ScZr6Zn2 in C2/m, #12 was studied in DFT (r2SCAN), where its DOS(EF) equals 0.88 per eV per atom.
antifluorite lithium selenide was studied in DFT (r2SCAN), where its average volume per atom equals 17.9 A^3/atom. In experiments on it, the volume is 18.05 Å³/atom (diffraction).
Within DFT (r2SCAN), AcMoO4Br in C2/m, #12 is found to have an energy above the convex hull of 34 meV/atom, an atomization energy per atom of 5.83 eV per atom, a calculated density of 5.16 g cm⁻³ and a ΔEf with SOC of -2.700 eV per atom.
Within DFT (r2SCAN), WFe2P12 in Pbcn, #60 is found to have a theoretical energy gap of 0.00 eV.
the rhombohedral MgPSe3 (0001)/rhombohedral LaAlO3 (0001) heterojunction was studied in r2SCAN+rVV10 with HSE06 band edges, where its valence band offset of MgPSe3 with respect to LaAlO3 equals 0.61 eV and its conduction band offset of MgPSe3 with respect to LaAlO3 equals -1.63 eV.
Zr2BN in Cmcm was studied in DFT (r2SCAN), where its calculated density equals 6.68 g cm⁻³, its energy relative to competing phases equals 45 meV/atom, its atomization energy per atom equals 6.96 eV per atom and its N(EF) equals 0.30 per eV per atom.
HoNiSb in F-43m, #216 was studied in BEEF-vdW, where its ΔHf equals -0.87 eV per atom.
Mg4Cu2In in R-3m, #166 was studied in r2SCAN+SOC, where its N(E) within ~0.2 eV of EF equals 0.331 states/eV per atom.
Cu4HfS4 in I-42m, #121 was studied in DFT (r2SCAN), where its strongest infrared line wavenumber equals 405 cm⁻¹, its integrated intensity of the strongest infrared absorption band equals 472 km/mol, its infrared intensity sum equals 945 km/mol and its maximum polar LO phonon wavenumber equals 418 cm⁻¹.
Within r2SCAN+rVV10, C10H16MoN6 in P-1 is found to have an energy spacing of the two uppermost valence bands of 1.62 eV.
The (100) surface of cubic RbCdF3 in Pm-3m (ending in half a plane of RbF over CdF2) was studied in DFT (r2SCAN), where its mean tensile surface stress (τ11 + τ22)/2 equals 0.4 N/m.
Within DFT-LDA, a (1 0 0)-oriented surface of MoGeSi in P4/nmm, #129 (8.5 Å film) is found to have a N(E) within ~0.2 eV of EF of 0.508 states/eV per atom.
Within DFT (r2SCAN), Mg3TiPt4 in Pmma is found to have an ε1 at 633 nm of -0.69 and an imaginary relative permittivity (2nk) at 633 nm of 25.
Within r2SCAN+rVV10 with HSE06 band edges, Cr on Al's site in Ag2Al2Te3S in C2 (in the growth that favours it most) is found to have a defect formation energy with EF halfway between the VBM and CBM of 1.08 eV.
Ba2SrAs2 in P-3m1 was studied in revTPSS, where its theoretical minimum direct energy gap equals 0.739 eV.
Within PBEsol+DMFT, the neutral point defect V_{O} (next to 2 Hf and 1 Nb) in TiHf2NbO8 in Cmmm, #65 (24-atom cell) (remark: doubtful: the cell's symmetry or starting geometry may have kept it from a lower structure) is found to have a maximum long-time d-shell magnetic moment in the paramagnetic phase of 0.933 μ_B and a largest unscreened (instantaneous) d-shell local moment of 1.389 μ_B.
Pt12Al3Sb in P4/mmm, #123 was studied in DFT (r2SCAN), where its ε2 at 3 eV excluding the intraband (Drude) term equals 21 and its ε2 at 5 eV excluding the intraband (Drude) term equals 7.4.
Within PET-OMAD-S (machine-learned potential), HfNb2AlC4 in Pmmm, #47 is found to have an average volume per atom of 11.0 A^3/atom.
Within r2SCAN+U, Fr2RbCrF6 in Fm-3m is found to have an abs(m_spin) on Cr (SOC) of 2.42 μ_B and a total spin moment (SOC included) of 3.00 μB per formula unit.
PbTi2O6 in C2/m, #12 was studied in DFT (r2SCAN), where its average volume per atom equals 12.1 A^3/atom.
Within r2SCAN+rVV10, Rh4Zn3As in Im-3m is found to have an incompressibility of 213 GPa.
CoRu in Pmma, #51 was studied in r2SCAN + spin-orbit coupling, where its anisotropy constant K equals 0.84 MJ/m³ and its MAE equals 0.13 meV per magnetic atom.
Ca2IrPt3Si4 in P-4m2, #115 was studied in DFT (r2SCAN), where its average Bader volume of Ca equals 12.6 Å3, its average Bader volume of Ir equals 22.6 Å3, its average Bader volume of Pt equals 24.8 Å3 and its average Bader volume of Si equals 12.0 Å3.
Within DFT (r2SCAN), MnGa2Si3 in Cmcm is found to have an average volume per atom of 14.4 A^3/atom.